Simulation summary

We ran r2SCAN meta-GGA on intermetallic MnCoAl (P4mm) and found that its density ρ is 6.37 g/cm3, its decomposition energy (negative if stable) is 40 meV per atom, its cohesive energy (E_coh) is 4.20 eV atom⁻¹ and its total DOS at the Fermi energy is 0.35 per eV per atom.

We ran r2SCAN meta-GGA on a (001) slab of barium gallium nitride (Ba3Ga2N4) (Pnna) (terminated by 3 Ba, with 2 N beneath) and found that its surface LUMO depth below the bulk conduction band minimum is 0.89 eV and its isotropic surface stress f (tensile positive) is 1.5 N/m.

We ran r2SCAN meta-GGA on intermetallic Mg3Ag4Al (R-3m) and found that its Ag-4d N(EF) per eV per Ag atom is 0.029 and its Al-3p N(EF) per eV per Al atom is 0.38.

We ran r2SCAN+rVV10 on C2H2Cs2N10 (P212121) and found that its formation energy per atom is -0.11 eV atom⁻¹.

We ran r2SCAN meta-GGA on the intermetallic BaAu3Cd2(011) surface (Pnma) and found that its surface energy γ is 0.69 J/m2.

When intermetallic Li2MgZnBi2 (P-4m2) is calculated with DFT-LDA, the softest optical mode frequency at q = 0 (negative if unstable) is 39.69 cm⁻¹.

When intermetallic W5Rh6Pt (Immm) is calculated with r2SCAN meta-GGA, the real part ε1 of the complex permittivity for 633 nm light is -4.8 and the absorptive part ε2 of the complex permittivity for 633 nm light is 40.

We ran MEAM (force field) on intermetallic Mn2Fe3 (Fmmm) (at 6 GPa) and found that its softest optical mode frequency at q = 0 (negative if unstable) is 62.17 cm⁻¹.

When Sc2PdAl4Ge2 (I4/mmm) is calculated with MS-B86bl, the density of states within about 0.2 eV of the Fermi energy is 0.357 states/eV per atom.

When CaGa2(SeO3)4 (P-1) is calculated with r2SCAN meta-GGA, the n-type DOS effective mass is 6.9 m_e, the effective density of states in the conduction band at 300 K is 4.5e+20 per cm³, the energy difference between the first and second conduction bands is 0.01 eV, the hole eff. mass is 9.2 m_e, the density-of-states mass md* for holes is 12 m_e and the NV (300 K) is 9.9e+20 per cm³.

When Hg3(BO3)2 (R-3c) (at 300 K) is calculated with r2SCAN+rVV10, the phonon thermal conductivity along the a axis is 2.4 W m⁻¹ K⁻¹, the lattice thermal conductivity κl in the b direction is 2.4 W m⁻¹ K⁻¹ and the lattice thermal conductivity κl in the c direction is 1.4 W m⁻¹ K⁻¹.

When Nd2As4O9 (P-1) is calculated with r2SCAN shifted to the HSE06 gap (remark: 4f levels left out), the direct absorption onset at α = 1 μm⁻¹ is 4.65 eV, the calculated onset energy in excess of the band gap Eg is 0.12 eV, the direct absorption onset at α = 10 μm⁻¹ is 5.17 eV, the 589 nm absorption coefficient due to k-conserving transitions is 0.00 per μm and the maximum theoretical PV efficiency for a 0.5-micrometer-thick absorber (direct absorption only) is 0.0 %.

When hafnium vanadium antimonide (HfVSb) (I4/mmm) (+1% biaxial strain in the (110) plane) is calculated with HSE06 hybrid DFT, the density of states within about 0.2 eV of the Fermi energy is 0.380 states/eV per atom, the E_strain is 4.132 meV per atom and the average of the two in-plane principal stresses (tension taken as positive) is 3.406 GPa.

When yttrium nickel aluminum germanide (Y2Ni4AlGe3) (P-4m2) is calculated with r2SCAN meta-GGA, the small-sphere absorption in water over the 400–700 nm range is 22 μm²/μm³ and the small-sphere absorption in water over the 700–1350 nm range is 7.4 μm²/μm³.

When lithium scandium hafnium sulfide (Li3Sc3HfS8) (R-3m) is calculated with r2SCAN meta-GGA, the principal EFG component Vzz at the Li site is 0.013 ×10²¹ V/m², the quadrupole asymmetry parameter for lithium is 0.97, the Li quadrupolar coupling magnitude is 0.012 MHz, the max. NQR freq. (Li) is 0.007 MHz, the principal EFG component Vzz at the Sc site is -0.117 ×10²¹ V/m² and the quadrupole asymmetry parameter for scandium is 0.41.

We ran r2SCAN + SOC on strontium iridium tantalum oxide (Sr2IrTaO6) (C2/m) and found that its SOC-induced valence-band spin splitting is 0.00 meV, its coefficient α of the SOC-induced valence-band spin splitting is 0.00 eV Å, its spin splitting of the conduction band is 0.00 meV and its spin-splitting coefficient α for conduction electrons is 0.00 eV Å.

We ran DFT (PBEsol) on molybdenum mononitride (P63/mmc) and found that its softest optical mode frequency at q = 0 (negative if unstable) is 116.0 cm⁻¹.

When KNiCl3 (P63/mmc) is calculated with r2SCAN+U, the energy above the convex hull is 0.0 meV per atom and the density ρ is 2.82 g/cm3.

When YAB (YAl3(BO3)4) (R32) is calculated with r2SCAN meta-GGA, the optical dielectric constant is 3.08, the ε_ionic is 7.11, the index of refraction is 1.76, the n_max − n_min is 0.074, the reflectance R (hν < Eg) is 0.075 and the αe is 17.6 Å³ per formula unit. Measurements on it find a refractive index of 1.7553 (at 1064 nm, in the basal plane) and a size of the birefringence of 0.0684 (at 1064 nm).

When intermetallic Li2Pd5Sn (I4/mmm) is calculated with r2SCAN meta-GGA, the principal EFG component Vzz at the Li site is -0.04 ×10²¹ V/m², the principal EFG component Vzz at the Sn site is 2.91 ×10²¹ V/m² and the quadrupole asymmetry parameter for tin is 0.00.

We ran r2SCAN+rVV10 on an atomically thin sheet of AgP2BiSe6 (R-3) (1 layer) and found that its cleaving energy is 0.26 J/m2.

We ran r2SCAN+rVV10 with HSE06 band edges on CdTe(110) on Ag2BaGeS4(001) and found that its valence band offset ΔEv (positive if lower in Ag2BaGeS4) is 0.01 eV and its conduction band offset ΔEc (positive if lower in Ag2BaGeS4) is -0.33 eV.

We ran r2SCAN meta-GGA on Sr2Pt3Ga4Sn (P-4m2) and found that its Sr-4d N(EF) per eV per Sr atom is 0.46, its Pt-5d N(EF) per eV per Pt atom is 0.29, its Ga-4s N(EF) per eV per Ga atom is 0.057, its Ga-4p N(EF) per eV per Ga atom is 0.49, its Sn-5s N(EF) per eV per Sn atom is 0.052 and its Sn-5p N(EF) per eV per Sn atom is 0.24.

When Zr2NiAu3Al2 (P3m1) is calculated with r2SCAN meta-GGA, the formation energy per atom is -0.61 eV atom⁻¹.